First-principles data

## As3Ga5S3 in Pmm2, arsenic self-interstitial (As_i), under the most favorable growth conditions for the defect
r²SCAN with HSE06 band edges results
ΔEf(q = -1) with the Fermi energy at the VBM: 3.23 eV

## Fd-3m ZnAl2O4(100) grown on I41/amd Mg2NF(001)
r²SCAN+rVV10 with HSE06 band edges results
barrier height for holes going from ZnAl2O4 to Mg2NF: -2.29 eV
barrier height for electrons going from Mg2NF to ZnAl2O4: 0.07 eV

## Sc5GeTe5 in C2/m
r²SCAN+rVV10 results
r2SCAN+rVV10 work of adhesion to MgO(001): 0.61 J/m²

## IMnS in Pmmn
r²SCAN+rVV10 results
G: 15 GPa
Young's modulus of elasticity: 38 GPa

## Pt2Sb in Aea2
r2SCAN results
interband contribution to ε2 at 3 eV: 15
interband contribution to ε2 at 5 eV: 8.5

## Sr2CdBiSb in Cmc21
r²SCAN+rVV10 results
Vzz(Cd): 4.28 ×10²¹ V/m²
asymmetry parameter of the electric field gradient at Cd: 0.54
Vzz(Bi): -41.4 ×10²¹ V/m²
asymmetry parameter of the electric field gradient at Bi: 0.23
abs(CQ) for Bi: 423 MHz
highest ν_NQR(Bi): 70.1 MHz

## I4MoOTl in P1, neutral iodine-on-thallium antisite (I_Tl), 28-site supercell
r2SCAN results
remark: not the ground state
calculated energy gap between occupied and unoccupied states: 0.000 eV

## Mg3Sb2 in P-3m1
HSE06 + spin-orbit coupling results
undoped electrical conductivity over relaxation time at 300 K: 0.00021 ×10¹⁸ per Ω m s
undoped electrical conductivity over relaxation time at 600 K: 0.066 ×10¹⁸ per Ω m s
undoped electrical conductivity over relaxation time at 900 K: 0.58 ×10¹⁸ per Ω m s

## LiFe2Pt9 in P4/mmm
r2SCAN results
net magnetization: 0.8 Bohr magnetons per atom

## TiTaNb4N6 in P-6m2
r2SCAN results
mean atomic volume: 10 A^3/atom

## (W0.75Fe0.25)2B in I4/mcm, disordered solid solution
r2SCAN results
remark: The cell didn't keep the structure that is given, since the atoms of one kind of site moved 0.16 Å together, so its values are those of a distorted form
mean atomic volume: 12 A^3/atom

## B4O12Sc3Sr in R32
r2SCAN results
phonon free energy Fph(50 K): 91 meV per atom
phonon free energy Fph(100 K): 90 meV per atom
phonon free energy Fph(200 K): 83 meV per atom
phonon free energy Fph(298 K): 69 meV per atom
phonon free energy Fph(600 K): -6 meV per atom
phonon free energy Fph(1000 K): -155 meV per atom

## Lu2O11Ti4 in C2/c
r2SCAN results
electron effective mass me* at 2° from c: 2.3 m_0
electron effective mass along [010]: 12 m_0
electron mass in a direction 2° away from the perpendicular to the b–c plane: 21 m_0

## Cr2MnV in Immm
r2SCAN results
remark: The state that began with all its spins parallel has lost its moments, and lies 205 meV per spin above this order in r2SCAN, which is far less than parallel spins do in the model. So its spins don't follow the model, and none of these values can be relied on; may be wrong, to judge by measurements
Néel point: 3090 K
mean-field critical temperature: 4170 K
Weiss temperature θW: -6810 K
energy width of the spin-wave spectrum: 925 meV
maximum magnon velocity: 220 km s⁻¹

## La6SnZn5 in Cmmm
r2SCAN results
G: 20.8 GPa
Young's modulus of elasticity: 54.6 GPa
Poisson's ratio: 0.31
calculated density: 6.45 g cm⁻³
modulus of hydrostatic compression: 48.6 GPa
elastic anisotropy (universal index): 1.1

## AuPSr in P-6m2
r2SCAN results
remark: without LO-TO splitting
highest-frequency Γ mode without LO–TO splitting: 217 cm-1

## LaO3Sc in P-6m2, cell parameters taken from LaYO3
r2SCAN results
avg. NN distance rNN: 2.308 angstrom
mean bond length between the Sc site and its 6 nearest neighbours: 2.262 angstrom

## CuGa3O5 in P21
r2SCAN results
enthalpy of formation: -1.8 eV per atom

## CdNaO4V in Cmcm
r2SCAN results
energy separation between the two highest valence bands: 0.05 eV

## P4/mbm V3B2(110)/Ia-3 In2O3(110) interface
r²SCAN+rVV10 results
remark: this method failed a lab check: work of separation
work of separation: 4.39 J/m²

## MnNi2Zn2 in C2/m
r2SCAN results
C11: 227 GPa
C12: 135 GPa
C13: 81.9 GPa
C22: 193 GPa
C23: 108 GPa
C33: 251 GPa

## Be2HgSnTe4 in P3m1
PET-MAD-S 1.6 (machine-learned potential) results
lowest q = 0 optical phonon frequency ν_opt (minus sign if imaginary): 16.26 cm-1

## TaTiAlMo5 in I4mm
r²SCAN+SOC results
enthalpy of formation: -0.1 eV per atom

## lepidocrocite (FeHO2) in Cmcm
r²SCAN+U results
enthalpy of formation: -1.4 eV per atom
experiment: formation enthalpy = -549.6 kJ/mol (powder, 298.15 K, acid-solution calorimetry)